Computed values

* TiAl2 (P21/m): SevenNet-0 (machine-learned potential) average volume per atom 16.1 Å³/atom [lab value: TiAl2 (Cmmm): volume 16.09 Å³/atom (diffraction)]
* Be2(BO3)(OH)·H2O (P1, no. 1): r2SCAN+rVV10 average volume per atom 8.1 Å³/atom
* Ta3MnRu2 (Cmmm, no. 65): r2SCAN average volume per atom 15.2 Å³/atom
* Sr2OTe (P4/nmm, no. 129): optB88-vdW average volume per atom 27.4 Å³/atom
* MnCo5 (Cmmm, no. 65): r2SCAN average volume per atom 11.3 Å³/atom
* Hf(CN2)2 (Pn-3m, no. 224): r2SCAN average volume per atom 29.4 Å³/atom
* LaCl2Br (R-3m): PET-MAD-S 1.6+D3(BJ) (machine-learned potential) average volume per atom 27.2 Å³/atom
* Ga5Sb2 (R-3m): rev-vdW-DF2 average volume per atom 22.8 Å³/atom
* Ba3Sr5Sn16 (Pm, no. 6): r2SCAN average volume per atom 35.1 Å³/atom
* CsNaAuBi (Ama2, no. 40): PET-OMAD-S (machine-learned potential) average volume per atom 37.0 Å³/atom
* Na2Li2PdO4 (C2/m, no. 12): r2SCAN average volume per atom 10.5 Å³/atom
* rocksalt HfN (Fm-3m, no. 225): PBEsol average volume per atom 11.3 Å³/atom [lab value: volume 11.53 Å³/atom (diffraction)]
* TaP (I4_1md, no. 109), -0.8% (001) biaxial strain: MACE-MPA-0 (machine-learned potential) average volume per atom 15.4 Å³/atom
* Sc6Zn5Sn (Cmmm, no. 65): r2SCAN average volume per atom 19.1 Å³/atom
* CaPt2In (P6_3/mmc, no. 194): r2SCAN average volume per atom 20.3 Å³/atom
* Ni13Co2 (C2/m): r2SCAN average volume per atom 10.5 Å³/atom
* GeHfO3 (R3m): PBEsol average volume per atom 14.0 Å³/atom
* BiCu(CO3)2 (Pbcn, no. 60): r2SCAN+rVV10 average volume per atom 11.5 Å³/atom
* MgZnSe2 (Fdd2, no. 43): HSE06 average volume per atom 24.7 Å³/atom
* SrCa3O12 (C2): PBEsol average volume per atom 12.5 Å³/atom
* NiAl4 (P3121): PBEsol average volume per atom 15.6 Å³/atom
* Cs2PtNiH6 (P-3m1): PET-OMat-S (machine-learned potential) average volume per atom 17.4 Å³/atom
* InGaAl2B2P6 (P1): PET-OMat-S (machine-learned potential) average volume per atom 18.2 Å³/atom
* Mg2InSbO6 (R3, no. 146): r2SCAN average volume per atom 11.2 Å³/atom
* AgCdSb (F-43m): r2SCAN+rVV10 average volume per atom 23.7 Å³/atom
* HfFe2P2 (P-3m1, no. 164): r2SCAN average volume per atom 14.5 Å³/atom
* ScAlN2 (R-3m), +2% biaxial strain in the (0001) plane: MACE-MPA-0 (machine-learned potential) average volume per atom 10.4 Å³/atom
* Sr5P4 (Cmce): r2SCAN+rVV10 average volume per atom 27.6 Å³/atom
* Ca4MgZn (P4/mmm): r2SCAN average volume per atom 32.7 Å³/atom
* NiInGe (C2/m, no. 12): r2SCAN average volume per atom 18.0 Å³/atom
* In2Ga8Al (P4/mmm, no. 123): r2SCAN average volume per atom 20.3 Å³/atom
* Yb3ScO6 (R-3, no. 148): r2SCAN average volume per atom 13.5 Å³/atom